Task: estimate the PBEsol+DMFT result for TaZrMoS6 (space group P3m1).
Answer: electronic heat capacity coefficient 6.480 mJ/(mol K²)

Task: estimate the PBEsol+DMFT result for BaIrNiGa (space group R3m).
Answer: electronic heat capacity coefficient 9.936 mJ/(mol K²)

Q: What does PBEsol+DMFT give for Mg2RhAl (space group P63/mmc)?
A: The electronic heat capacity coefficient is 5.652 mJ/(mol K²).

Q: What does PBEsol+DMFT give for FeZn7 (space group Fm-3m)?
A: The electronic heat capacity coefficient is 24.912 mJ/(mol K²).

Q: What does PBEsol+DMFT give for TiNbCo5Ni (space group Pmm2)?
A: The electronic heat capacity coefficient is 35.464 mJ/(mol K²).

Task: estimate the PBEsol+DMFT result for Co5Pd2 (space group C2/m).
Answer: electronic heat capacity coefficient 176.82 mJ/(mol K²)

Q: What does PBEsol+DMFT give for TiRu2P2 (space group I4/mmm)?
A: The electronic heat capacity coefficient is 7.245 mJ/(mol K²).

Task: estimate the PBEsol+DMFT result for AuNiS2 (space group P2/c).
Answer: electronic heat capacity coefficient 7.832 mJ/(mol K²)

Task: estimate the PBEsol+DMFT result for Mg6Zr2NbPb3 (space group C2/m).
Answer: electronic heat capacity coefficient 16.20 mJ/(mol K²)

Task: estimate the PBEsol+DMFT result for CoIn4Ni8 (space group C2/m).
Answer: electronic heat capacity coefficient 71.54 mJ/(mol K²)

Q: What does PBEsol+DMFT give for a (001) thin film of ErTiGe (thickness ≈ 8 Å)?
A: The electronic heat capacity coefficient is 7.287 mJ/(mol K²).

Experimentally, FeGe (P213) has a Sommerfeld coefficient of 10.6 mJ/(mol K²) (at low temperatures, from the heat capacity, on single crystals).
Task: estimate the PBEsol+DMFT result for iron germanide (FeGe) (space group Pm-3m).
Answer: electronic heat capacity coefficient 1.152 mJ/(mol K²)

Q: What does PBEsol+DMFT give for Mg2HfTiP4 (space group P-1)?
A: The electronic heat capacity coefficient is 4.104 mJ/(mol K²).

Q: What does PBEsol+DMFT give for Ta5VPd2 (space group P-4m2)?
A: The electronic heat capacity coefficient is 25.304 mJ/(mol K²).

Q: What does PBEsol+DMFT give for FeAlGe (space group P4/nmm) (+2.25% shear deformation between [110] and [001])?
A: The electronic heat capacity coefficient is 5.010 mJ/(mol K²).

Q: What does PBEsol+DMFT give for PtV2S6 (space group C2/m) (6 GPa)?
A: The electronic heat capacity coefficient is 4.563 mJ/(mol K²).